Calculations on Sr2ScGeSe5 (Cmc21, No. 36) with r2SCAN+rVV10 yield a B0 of 45 GPa. With GGA-PBEsol, we obtain for CaZrPbO5 (P-1, No. 2) (uniaxial [100] strain of +2.4%) a wavenumber of the lowest-lying optical phonon at the Brillouin zone centre (negative if imaginary) of 60.51 cm^-1, a mean clamped-ion dielectric constant of 5.398 and an orientationally averaged refractive index in the long-wavelength limit of 2.323. With r2SCAN with HSE06 band edges, we obtain for a La substitutional on Sr (La_Sr) in SrBe3O4 (P-62c, No. 190) (at the allowed chemical potentials that minimize its formation energy) (remark: further charges may be stable) a formation energy in the +1 charge state with the Fermi level at the valence band maximum of -3.84 eV. With r²SCAN, we obtain for La2Y3Ag3 (Immm, No. 71) a maximum ρλ over the transport axes of 21.3 ×10⁻¹⁶ Ω m². Calculations on thiourea (P21/c, No. 14) (under an applied pressure of 4 GPa) with LDA (remark: doubtful) yield an average electron effective mass of 1.42 m0. With MACE-MPA-0 (machine-learned potential), we obtain for BaPt3Ag2 (P6/mmm, No. 191) (remark: without LO-TO splitting) an ω_max(Γ) of 180 cm^-1. With the study of doping limits (r2SCAN, against HSE06's band edges), we obtain for Cu2ZnSiSeS3 (Cm, No. 8) an upper limit of the Fermi level under n-type doping, measured down from the CBM of 1.45 eV and a p-type doping limit relative to the valence band maximum of 0.18 eV. With r²SCAN, we obtain for Ca/amorphous HfO2 (remark: a learned potential made the glass; this method failed a lab check: effective work function on HfO₂) an effective metal work function of 3.22 eV. With r²SCAN, we obtain for VZnGa2 (I-4m2, No. 119) a C11 of 211 GPa, a C12 of 107 GPa, a C13 of 62.2 GPa, a C33 of 210 GPa, a C44 of 75.4 GPa and a C66 of 123 GPa. With r²SCAN, we obtain for BeGaAlO4 (Imma, No. 74) a volumetric mass density of 4.70 g/cm3, a formation energy ΔEcp relative to the most competing phases of 100 meV per atom and an energy of cohesion of 5.78 eV per atom. Calculations on YHf2Pt2 (I4/mmm, No. 139) with r²SCAN yield a free-carrier plasma energy without interband screening of 3.98 eV, a minimum unscreened plasma energy over polarizations of 3.80 eV, a lowest plasmon energy of 13.58 eV, a LSPR quality factor −ε′/ε″ (λ = 633 nm) of 0.00, a solar-weighted absorptance of an optically thick sample of 49 % and a daylight transmittance of a 10 nm film of 33 %. Calculations on Cs2InCrCl6 (Fm-3m, No. 225) with r2SCAN+U+rVV10 yield a calculated energy band gap of 1.08 eV. Calculations on HfVF6 (Fm-3m, No. 225) with r2SCAN+U yield a cell volume per atom of 16.9 Å^3/atom. Experiment gives it a volume of 16.25 Å³/atom (diffraction). With r²SCAN, we obtain for Mo3Ni (Cmmm, No. 65) a Mo 4d PDOS at EF (states/eV/Mo atom) of 0.70 and a Ni 3d PDOS at EF (states/eV/Ni atom) of 0.96. Calculations on a neutral Cl vacancy (4-fold site) in Cs2AgCl7 (C2/m) (30-atom cell) with HSEsol (remark: doubtful: the run may have ended in a false, metastable or unconverged electronic or spin state) yield a calculated largest spacing between adjacent energy levels near the Fermi level of 1.216 eV, a calculated energy gap between occupied and unoccupied states of 0.000 eV and a largest local spin magnetic moment μ_spin of 0.185 μB. Calculations on La3Ge3Si (Imm2, No. 44) with r²SCAN yield an abs. cross section per particle volume (small sphere in water, 400–700 nm) of 13 μm²/μm³ and an abs. cross section per particle volume (small sphere in water, 700–1350 nm) of 6.1 μm²/μm³.